DFT results

PBEsol on HSE06 bands + SOC run on 2H-SnS₂ finished: electron mobility at 300 K (mean over directions) = 74.24 cm²/(V s), electron mobility at 300 K (in the basal plane) = 78.70 cm²/(V s), electron mobility at 300 K (along c) = 65.33 cm²/(V s), electron mobility at 300 K (along the stress) = 78.70 cm²/(V s), electron mobility at 300 K (across the stress, on average) = 72.01 cm²/(V s), hole mobility at 300 K (mean over directions) = 17.50 cm²/(V s); vs experiment: electron mobility = 51.5 cm²/(V s) (295 K, Hall mobility, highest value in a review's table), electron mobility = 50 cm²/(V s) (single crystal)
r²SCAN run on CaCoAlO4 (P21/m) finished: magnetic moment = 0.0 μB per atom
r²SCAN run on HfTi2C2 (C2/m) finished: density = 7.56 g/cm³, cohesive energy = 7.07 eV/atom, states at Fermi level = 0.387 per eV per atom
GGA-PBE run on InGaN2 (P3m1), +2.4% biaxial strain in the (0001) plane, other dimensions held (remark: doubtful: the gap is so narrow that the bands may be inverted) finished: electron effective mass = 0.04 electron masses
r2SCAN+rVV10 run on Ac₂BaTe₂Se (No. 71) finished: density = 7.03 g/cm³, cohesive energy = 4.92 eV/atom, states at Fermi level = 0.442 per eV per atom
r2SCAN, of the electrons alone, at long wavelengths run on VNaO₃ (No. 11) finished: refractive index = 1.769, birefringence = 0.251; vs experiment: VNaO3 (β, metamunirite, Pnma): refractive index = 1.78 (at 589 nm, least principal value)
r2SCAN run on SnS, doped with 10^19.6 cm⁻³ Li, grown at 450 °C with anion share 1 finished: log10 of the holes per cm³ = 19.98, log10 of the compensating charge per cm³ = 12.84, log10 of the solubility per cm³ = 20.45, supersaturation = -0.252 eV
GGA-PBE run on A-type Lu₂O₃ (No. 164) finished: shear modulus (Hill average) = 43.64 GPa, Young's modulus (Hill average) = 119.7 GPa, elastic constant C11 = 267.5 GPa, elastic constant C12 = 150.8 GPa, elastic constant C13 = 102.3 GPa; vs experiment: Lu2O3 (Ia-3): Young's modulus = 204 GPa; Lu2O3 (Mn2O3 type, Ia-3): shear modulus = 69.31 GPa (polycrystal, 293 K, 96% dense, resonance)